{"formula": "orthorhombic Sr2La2O5", "sg": "Cmce, #64", "xc": "an estimate of Ce³⁺'s light (r²SCAN+U ΔSCF and a learned potential's force constants, scaled to measurement)", "estimated Eem (Ce³⁺, 5d→4f) [eV]": 2.26}
{"formula": "LiSrBS3", "sg": "Pnma", "xc": "an estimate of Ce³⁺'s light (r²SCAN+U ΔSCF and a learned potential's force constants, scaled to measurement)", "estimated Eem (Ce³⁺, 5d→4f) [eV]": 2.54}
{"formula": "trigonal LaGeSbO6", "sg": "P312, #149", "xc": "an estimate of Ce³⁺'s light (r²SCAN+U ΔSCF and a learned potential's force constants, scaled to measurement)", "estimated Eem (Ce³⁺, 5d→4f) [eV]": 3.53}
{"formula": "Rb3Sr2NbO6", "sg": "C2/m", "xc": "an estimate of Ce³⁺'s light (r²SCAN+U ΔSCF and a learned potential's force constants, scaled to measurement)", "estimated Eem (Ce³⁺, 5d→4f) [eV]": 1.84}
{"formula": "LiSrCaMg2AlN4", "sg": "P21/m", "xc": "an estimate of Ce³⁺'s light (r²SCAN+U ΔSCF and a learned potential's force constants, scaled to measurement)", "estimated Eem (Ce³⁺, 5d→4f) [eV]": 1.59}
{"formula": "rhombohedral NaLuS2", "sg": "R-3m, #166", "xc": "an estimate of Ce³⁺'s light (PBEsol ΔSCF and a learned potential's force constants, scaled to measurement)", "estimated Eem (Ce³⁺, 5d→4f) [eV]": 2.34}
{"formula": "rhombohedral NaGdSe2", "sg": "R-3m, #166", "xc": "an estimate of Ce³⁺'s light (PBEsol ΔSCF and a learned potential's force constants, scaled to measurement)", "estimated Eem (Ce³⁺, 5d→4f) [eV]": 2.53}